DFT results

Q: What does a Pourbaix diagram (r2SCAN, with tabulated energies of ions and oxides) give for CaSiF6 (space group P63/m) (pH: 7)?
A: The Pourbaix decomposition energy at pH 7 and 1.23 V is 0.37 eV per atom, the dissolved plus gaseous atom fraction on an O- and H-free basis (pH = 7, E = 1.23 V) is 100 % and the volume of oxygen-bearing solid decomposition products relative to the original volume at 1.23 V and pH 7 is 0.0.

Q: What does a Pourbaix diagram (r2SCAN, with tabulated energies of ions and oxides) give for corundum-type Mg4Nb2O9 (pH: 7)?
A: The Pourbaix decomposition energy at pH 7 and 1.23 V is 0.14 eV per atom and the dissolved plus gaseous atom fraction on an O- and H-free basis (pH = 7, E = 1.23 V) is 67 %.